{"compound": "Hf3Te2", "space_group": "I4/mmm", "system": "(001)-plane biaxial strain: +1.2%", "method": "r2SCAN+D3(BJ)", "mean atomic volume [A^3/atom]": 25.0}
{"compound": "CaIO6Tl", "space_group": "P-31c", "method": "r2SCAN meta-GGA", "mean atomic volume [A^3/atom]": 14.0}
{"compound": "Cd2Cl8PuRb", "space_group": "P-1", "method": "r2SCAN+rVV10", "mean atomic volume [A^3/atom]": 29.1}
{"compound": "Ca2S3Y", "space_group": "P-3m1", "system": "uniaxial [0001] strain of -1.5%", "method": "DFT (PBEsol)", "mean atomic volume [A^3/atom]": 21.3}
{"compound": "Cs2InLiMgSn3", "space_group": "C2/m", "method": "r2SCAN meta-GGA", "mean atomic volume [A^3/atom]": 39.5}
{"compound": "IrNi3Si5Ta3", "space_group": "R3m", "method": "DFT (PBEsol)", "mean atomic volume [A^3/atom]": 15.0}
{"compound": "AlN", "space_group": "F-43m", "system": "-1% uniaxial strain along [111]", "experiment": "unstrained AlN (P63mc): volume 10.43 Å³/atom (diffraction)", "method": "MEAM (force field)", "mean atomic volume [A^3/atom]": 10.4}
{"compound": "Ag3Mg2Zn2", "space_group": "C2/m", "method": "r2SCAN meta-GGA", "mean atomic volume [A^3/atom]": 16.8}
{"compound": "As2GeRu3Sc3", "space_group": "P-62m", "method": "r2SCAN meta-GGA", "mean atomic volume [A^3/atom]": 16.1}
{"compound": "CuGa3La", "space_group": "I4mm", "system": "uniaxial [110] strain of +2%", "experiment": "unstrained CuGa3La (I4mm): volume 19.17 Å³/atom (293 K, diffraction)", "method": "DFT (PBEsol)", "mean atomic volume [A^3/atom]": 18.7}
{"compound": "CaCu4In", "space_group": "F-43m", "method": "DFT (PBEsol)", "mean atomic volume [A^3/atom]": 15.3}
{"compound": "BaHfSe3", "space_group": "Pnma", "method": "r2SCANh", "mean atomic volume [A^3/atom]": 27.9}
{"compound": "CrCu2NSc", "space_group": "P4/mmm", "method": "PET-OMat-S (machine-learned potential)", "mean atomic volume [A^3/atom]": 12.7}
{"compound": "La12Cu5AlSi3Te3S25", "space_group": "P1", "method": "rev-vdW-DF2", "mean atomic volume [A^3/atom]": 23.0}
{"compound": "Ge3P4", "space_group": "P-43m", "method": "HSE06 hybrid DFT", "mean atomic volume [A^3/atom]": 20.3}
{"compound": "Fe5Zn3", "space_group": "Cmmm", "method": "r2SCAN meta-GGA", "mean atomic volume [A^3/atom]": 12.3}